Calculated properties

crystal & space group & system & functional & remark & result & expt. \\
\hline
rock-salt SrO & - & based on the r2SCAN crystal structure & evGW0 & - & computed direct band gap 6.02 eV & smallest direct gap = 5.79 eV (NaCl structure, 2 K, at X) \\
Zn (10-10) [P63/mmc] deposited on InTaO4 (010) [P2/c] & - & - & r²SCAN+rVV10 & this method failed a lab check: work of separation & interface separation energy 1.09 J/m² & - \\
alpha-quartz GeO2 & P3121 & - & DFT (PBEsol) & - & lowest zone-center optical phonon frequency (negative if imaginary) 114.1 cm⁻¹; mean clamped-ion dielectric constant 3.207; long-wavelength refractive index n∞ averaged over polarisation directions 1.791; extraordinary minus ordinary refractive index 0.034 & refractive index = 1.735 (quartz), size of the birefringence = 0.04 (hexagonal); GeO2 (P42/mnm): electronic permittivity = 4.1 (in the basal plane) \\
Ca3Rh8In & R3m & - & DFT (r2SCAN) & - & real part of the dielectric constant at a wavelength of 633 nm -13; ε2 at 633 nm 22 & - \\
MnRh6Cu & P4/mmm & - & DFT (r2SCAN) & - & electric field gradient (EFG) Vzz at manganese nuclei -0.16 ×10²¹ V/m²; Mn-site field-gradient asymmetry parameter 0.00; Mn quadrupolar coupling constant CQ (absolute value) 1.30 MHz; max. NQR freq. (Mn) 0.389 MHz; electric field gradient (EFG) Vzz at copper nuclei 0.14 ×10²¹ V/m²; Cu-site field-gradient asymmetry parameter 0.00 & - \\
Cu2BeSiTe4 & I-42m & Al_Si, at the chemical potential limit most favorable to the defect & r²SCAN+rVV10 with HSE06 band edges & - & formation energy at the VBM for charge state 0 0.24 eV; formation energy at the VBM for charge state -1 0.27 eV & - \\
zinc-blende GaP & F-43m & (O_P + S_P) complex & hybrid DFT (HSE06) & the host may rearrange around O_P–S_P(0) & metastable (0/+) level relative to the valence band maximum 0.58 eV; metastable (0/+) level's depth below the conduction band minimum 1.66 eV & - \\
Bi2MgTe4 & R-3m & - & r²SCAN+rVV10 & - & vibrational Helmholtz energy A_vib at 50 K 16 meV/atom; vibrational Helmholtz energy A_vib at 100 K 8 meV/atom; vibrational Helmholtz energy A_vib at 200 K -24 meV/atom; vibrational Helmholtz energy A_vib at 298 K -67 meV/atom; vibrational Helmholtz energy A_vib at 600 K -244 meV/atom; vibrational Helmholtz energy A_vib at 1000 K -540 meV/atom & - \\